DFT results

Task: estimate the r2SCAN+rVV10 result for the (112̄8) surface of hexagonal Sc₂BiSe (scandium bismuth selenide) (space group No. 194).
Answer: surface energy σ 0.99 J/m²

Q: What does r2SCAN+rVV10 with HSE06 band edges give for an arsenic vacancy (VAs) in monoclinic SiAs (Wyck. 4i, x/a = 0.35, y/b = 0, z/c = 0.95) (remark: further charges may be stable)?
A: The zero-phonon transition energy for electron capture by the q = 0 defect is 1.00 eV, the reorganisation energy λ for electron capture by a centre of charge 0 is 0.17 eV, the average phonon energy for electron capture in charge state 0 is 32 meV, the lower bound on the HR factor for electron capture at charge 0 is 5.3, the classical barrier for electron capture by multiphonon emission at a center of charge 0 is 1.05 eV and the PL band maximum ħω_max for radiative capture of a CBM electron in charge state 0 is 0.84 eV.

Q: What does r2SCAN+U give for tetragonal Co₂In₂O₇ (cobalt indium oxide) (space group No. 141)?
A: The E above hull is 73 meV atom⁻¹ and the crystal density is 6.84 g/cm3.

Task: estimate the r2SCAN+rVV10 result for monoclinic C₄H₁₄Cl₂NO₈Sm (space group No. 4) (remark: without LO-TO splitting).
Answer: highest phonon wavenumber at q = 0 (without LO–TO splitting) 3596 cm⁻¹

Task: estimate the r2SCAN+rVV10 result for monoclinic BiO₂ (bismuth oxide) (space group No. 15).
Answer: volume 14.0 Å^3/atom
When it is measured, the volume is 13.98 Å³/atom (diffraction).

Q: What does r2SCAN give for the (100) surface of orthorhombic Y₂Si₂O₇ (space group No. 62) (terminated by 2 O, with Si beneath, from the bulk band edges)?
A: The VBM depth below vacuum is 8.33 eV.

Q: What does r2SCAN+rVV10 shifted to the HSE06 gap give for K2Fe2SeS3 (space group P1)?
A: The refractive index at 589 nm for light polarized at 13° to b is 2.42, the n (λ = 589 nm, E at 39° to c) is 2.60 and the index of refraction at 589 nm along a principal axis tilted 12° from a is 2.85.

Q: What does HISS give for trigonal Sc₆C (scandium carbide) (space group No. 162)?
A: The volume is 22.6 Å^3/atom.

Task: estimate the r2SCAN result for orthorhombic GaCrS₃ (gallium chromium sulfide) (space group No. 62) (300 K).
Answer: grain-interior phonon thermal conductivity parallel to a at 100 nm grain size 3.2 W/(m K), single-grain lattice thermal conductivity κl (b axis, 100 nm grain) 17 W/(m K) and κL along c in a single 100 nm grain 3.8 W/(m K)

Task: estimate the r2SCAN with HSE06 band edges result for Cl on O's site in Ba2WO3F4 (space group Cc) (site 4a at 0.06 0.41 0.18).
Answer: (0/+1) donor level above the valence band 3.75 eV, (0/+1) donor level below the conduction band 1.54 eV and (-1/0) acceptor level above the valence band 4.91 eV

Q: What does r2SCAN+U give for α-VO(TeO₃)?
A: The volume is 12.8 Å^3/atom.
In the lab, it shows a volume of 12.78 Å³/atom (diffraction).

Task: estimate the r2SCAN+rVV10 result for La6P5S (space group C2/m).
Answer: unscreened free-carrier plasma energy ħω_p 2.93 eV, lowest plasmon frequency 0.91 eV, spectral width of the transmission window above the plasmon 0.41 eV, solar-weighted absorptance of an optically thick sample 68 %, VLT (10 nm film) 50 % and energy width ΔE of the hyperbolic window 0.00 eV

Task: estimate the HSE06 + SOC result for tetragonal ThOSe (space group No. 129).
Answer: intrinsic thermopower at 900 K -130 μV K⁻¹

Q: What does r2SCAN+rVV10 give for Cs3PbHg2Cl9 (space group P-3m1)?
A: The average Bader volume of Cs is 39.7 Å3, the average Bader volume of Pb is 22.1 Å3, the average Bader volume of Hg is 19.1 Å3 and the average Bader volume of Cl is 32.1 Å3.

Q: What does r2SCAN give for orthorhombic ErMgInS₄ (erbium magnesium indium sulfide) (space group No. 74) (remark: 4f levels left out)?
A: The theoretical minimum direct band gap is 1.19 eV.

Task: estimate the r2SCAN+rVV10 result for monoclinic C₁₆H₈O₈Th (space group No. 15).
Answer: E_f -0.73 eV atom⁻¹